Computed values

We ran r²SCAN on TiO2 [P21/c] and found that its enthalpy of formation is -3.31 eV per atom. Measurements on TiO2 (rutile, P42/mnm) find a formation enthalpy of -3.26 eV/atom (298 K).

When SrMnCoGe2 [P4/nmm] is calculated with r²SCAN, the ρ is 6.09 g/cc, the E_compound − E_competing phases is 49 meV/atom, the atomisation energy per atom is 3.92 eV per atom and the DOS(EF) is 0.35 per eV per atom.

We ran r²SCAN on cubic TiMo3 [Pm-3n] and found that its ρ is 8.78 g/cc, its atomisation energy per atom is 5.38 eV per atom and its DOS(EF) is 0.877 per eV per atom.

When tetragonal AlInSe2 [I4/mcm] is calculated with PET-OMAD-S (machine-learned potential), the lowest optical phonon frequency at Γ (imaginary shown as negative) is -109.4 cm⁻¹.

When tetragonal ThNb2Si2C [P4/mmm] is calculated with GGA-PBE, the enthalpy of formation is -0.63 eV per atom.

When trigonal TiSiC2 [P3m1] is calculated with GGA-PBEsol, the elastic stiffness c13 is 135.9 GPa, the elastic stiffness c33 is 192.2 GPa, the elastic stiffness c44 is 70.82 GPa, the Poisson's ratio (Voigt–Reuss–Hill average) is 0.311, the polycrystalline longitudinal elastic wave velocity vl is 8.869 km/s and the polycrystalline transverse sound velocity is 4.646 km/s.

When orthorhombic Zn2GaTaN4 [Pmn2_1] (temperature: 300) is calculated with Boltzmann equation in PET-MAD, on a structure that the potential relaxed and DFT didn't, the direction-averaged lattice thermal conductivity at 300 K from the phonon BTE with a machine-learning interatomic potential is 47.96 W/mK, the lattice contribution to the thermal conductivity at 300 K, maximum over all directions (Boltzmann transport, machine-learnt potential) is 52.21 W/mK, the κL along the lowest-κ direction at 300 K (MLIP, BTE) is 42.09 W/mK, the κph anisotropy ratio (max/min, 300 K, MLFF + BTE) is 1.24, the isotropic average of κl at 300 K in the absence of isotopic disorder (MLFF-based Boltzmann transport calculation) is 51.07 W/mK and the mean ratio of phonon linewidth to phonon frequency at 300 K from the Boltzmann equation with MLIP force constants is 0.5 %.

We ran optB88-vdW on tetragonal bismuth oxybromide [P4/nmm] (uniaxial [100] strain of -0.75%) and found that its V/N is 21.9 A^3/atom. Measurements on unstrained BiOBr (P4/nmm) find a volume of 20.64 Å³/atom (diffraction).